DFT results

cubic nickel manganese sulfide NiMn2S4 [No. 227]
functional: DFT (r2SCAN)
volume: 16.9 Å^3/atom

ScTe [P-6m2]
functional: MS-B86bl
volume: 25.6 Å^3/atom
lab value: ScTe (P63/mmc): volume = 24.71 Å³/atom (293 K, diffraction)

rhombohedral SrCO3 [No. 160], under uniaxial strain of +1.5% in the [0001] direction
functional: DFT (LDA)
volume: 12.1 Å^3/atom
lab value: unstrained SrCO3 (Pnma): volume = 12.95 Å³/atom (diffraction)

monoclinic Na-Ni-Pd compound Na4Ni3Pd3 [No. 8]
functional: hybrid DFT (HSE06)
remark: doubtful
volume: 19.9 Å^3/atom

RbH3Te [Pnnm]
functional: DFT (r2SCAN)
volume: 21.6 Å^3/atom

Cs2KSr2Cl7 [I4/mmm]
functional: r²SCAN+rVV10
volume: 36.6 Å^3/atom

monoclinic sodium tin arsenide Na3SnAs3 [No. 8]
functional: r²SCAN+rVV10
volume: 25.2 Å^3/atom

monoclinic Ag2ZnCdInGa [No. 6], 1/1 SL
functional: DFT (r2SCAN)
volume: 19.0 Å^3/atom

orthorhombic MnAl6
functional: DFT (r2SCAN)
volume: 15.2 Å^3/atom

CoNi3Ge2Si2 [Pm]
functional: MACE-MPA-0 (machine-learned potential)
volume: 12.7 Å^3/atom

cubic titanium iridium silicide Ti4Ir7Si6 [No. 229]
functional: DFT (r2SCAN)
volume: 14.4 Å^3/atom

A15 V3As [No. 223]
functional: PET-OMat-S (machine-learned potential)
volume: 13.2 Å^3/atom

orthorhombic WSi5C6 [No. 21]
functional: hybrid DFT (HSE06)
volume: 10.9 Å^3/atom

K2Ba2Te3 [P4/nmm]
functional: r²SCAN+rVV10
volume: 41.5 Å^3/atom

orthorhombic calcium protactinium fluoride Ca2PaF11 [No. 72]
functional: DFT (r2SCAN)
volume: 17.2 Å^3/atom

cubic potassium lanthanum hafnium oxide KLaHf2O6 [No. 225]
functional: DFT-PBEsol
volume: 13.6 Å^3/atom